GaHf2C (R-3m, rhombohedral) | PET-MAD-S 1.6 (machine-learned potential) | elastic constant C44: 73.17 GPa | Poisson's ratio (Hill average): 0.218 | longitudinal speed of sound in a polycrystal: 4.844 km/s | transverse speed of sound in a polycrystal: 2.910 km/s | elastic Debye temperature: 378.7 K
ordered Rb0.5Na0.5PbBi (P3m1, trigonal) | PET-OMat-S (machine-learned potential) | elastic constant C44: 8.54 GPa | Poisson's ratio (Hill average): 0.300 | longitudinal speed of sound in a polycrystal: 1.967 km/s | transverse speed of sound in a polycrystal: 1.052 km/s | elastic Debye temperature: 102.2 K
CuNaC2 (P4/mmm, tetragonal) | MACE-MPA-0 (machine-learned potential) | elastic constant C44: 5.60 GPa | Poisson's ratio (Hill average): 0.273
InCuPdTi (F-43m, cubic) | PBEsol | elastic constant C44: 81.84 GPa | Poisson's ratio (Hill average): 0.387
titanium diboride (TiB2) (P6/mmm, hexagonal), on the lattice of CrB2 | PET-OMat-S (machine-learned potential) | elastic constant C44: 374.6 GPa | Poisson's ratio (Hill average): 0.166 | longitudinal speed of sound in a polycrystal: 12.88 km/s | transverse speed of sound in a polycrystal: 8.149 km/s | elastic Debye temperature: 1360 K; vs experiment: unstrained TiB2 (AlB2 type, P6/mmm): Poisson's ratio 0.11; unstrained TiB2 (P6/mmm): C44 262.6 GPa (single crystal, 300 K), longitudinal speed of sound 11.3 km/s (ceramic, elastic shock wave velocity), transverse speed of sound 7450 m/s (ceramic, ultrasonic), Debye temperature 842 K
ZrPo (P6_3/mmc, hexagonal) | WC | elastic constant C44: 63.20 GPa | Poisson's ratio (Hill average): 0.265 | longitudinal speed of sound in a polycrystal: 3.939 km/s | transverse speed of sound in a polycrystal: 2.227 km/s | elastic Debye temperature: 248.6 K
NiCuRh4Ru6 (P3m1, trigonal) | PET-OMat-S (machine-learned potential) | elastic constant C44: 86.69 GPa | Poisson's ratio (Hill average): 0.295 | longitudinal speed of sound in a polycrystal: 5.903 km/s | transverse speed of sound in a polycrystal: 3.183 km/s | elastic Debye temperature: 443.4 K
KYIn2I6 (R3) | SevenNet-l3i5 (machine-learned potential) | elastic constant C44: 3.40 GPa | Poisson's ratio (Hill average): 0.323 | longitudinal speed of sound in a polycrystal: 1.399 km/s | transverse speed of sound in a polycrystal: 0.715 km/s | elastic Debye temperature: 63.97 K